First-principles data

We ran r2SCAN+rVV10 on CdIn2GeAs4 in I-42m (at 300 K) and found that its κ_lat is 9.7 W/(m·K), its lattice thermal conductivity κ_l in the absence of isotopic disorder is 9.8 W/(m·K), its κ_L at 100 nm grain size is 3.6 W/(m·K), its lattice thermal diffusivity α_L is 6.6 mm²/s, its volumetric specific heat at constant volume is 1.48 MJ/(m³ K) and its heat-capacity-weighted anharmonic linewidth-to-frequency ratio in percent is 1.1.

We ran r2SCAN+rVV10 on magnesium antimonide in P3̄m1, #164 (evaluated at temperature T = 300 K) and found that its κ_L,a is 1.6 W/(m·K), its lattice thermal conductivity κ_l in the b direction is 1.6 W/(m·K) and its lattice thermal conductivity along [001] is 1.6 W/(m·K). As measured, it has a thermal conductivity of 1.55 W/(m K) (single crystal, in the basal plane, steady state below 300 K) and a thermal conductivity of 1.4 W/(m K) (300 K, lattice part, undoped p-type, approximate).

We ran r2SCAN+rVV10 on ordered In₀.₈₇₅Al₀.₁₂₅As in F4̄3m, #216 (evaluated at temperature T = 600 K) and found that its κ_lat is 6.8 W/(m·K), its lattice thermal conductivity κ_l in the absence of isotopic disorder is 6.8 W/(m·K), its κ_L at 100 nm grain size is 3.2 W/(m·K), its lattice thermal diffusivity α_L is 4.6 mm²/s, its volumetric specific heat at constant volume is 1.49 MJ/(m³ K) and its heat-capacity-weighted anharmonic linewidth-to-frequency ratio in percent is 2.0.

When Ba2Pt3O8 in R-3m (at 300 K) is calculated with DFT-r2SCAN, the κ_lat is 12 W/(m·K), the lattice thermal conductivity κ_l in the absence of isotopic disorder is 12 W/(m·K), the κ_L at 100 nm grain size is 7.2 W/(m·K), the lattice thermal diffusivity α_L is 5.9 mm²/s, the volumetric specific heat at constant volume is 2.05 MJ/(m³ K) and the heat-capacity-weighted anharmonic linewidth-to-frequency ratio in percent is 0.96.

We ran DFT-r2SCAN on cadmium metagermanate perovskite in Pnma, #62 (evaluated at temperature T = 600 K) and found that its κ_lat is 3.7 W/(m·K), its lattice thermal conductivity κ_l in the absence of isotopic disorder is 3.7 W/(m·K), its κ_L at 100 nm grain size is 3.0 W/(m·K), its lattice thermal diffusivity α_L is 0.98 mm²/s, its volumetric specific heat at constant volume is 3.76 MJ/(m³ K) and its heat-capacity-weighted anharmonic linewidth-to-frequency ratio in percent is 6.1.

We ran r2SCAN+rVV10 on BaMg₂BiSb in P3m1, #156 (evaluated at temperature T = 300 K) and found that its κ_L,a is 5.6 W/(m·K), its lattice thermal conductivity κ_l in the b direction is 5.6 W/(m·K) and its lattice thermal conductivity along [001] is 4.4 W/(m·K).

We ran DFT-r2SCAN on La₃SiN₄F in Pnma, #62 (evaluated at temperature T = 600 K) and found that its κ_L,a is 1.7 W/(m·K), its lattice thermal conductivity κ_l in the b direction is 1.5 W/(m·K) and its lattice thermal conductivity along [001] is 1.3 W/(m·K).

We ran DFT-r2SCAN on CoCrS₃ in P2₁/m, #11 (evaluated at temperature T = 300 K) and found that its κ_L,a is 9.5 W/(m·K), its lattice thermal conductivity κ_l in the b direction is 19 W/(m·K) and its lattice thermal conductivity along [001] is 6.7 W/(m·K).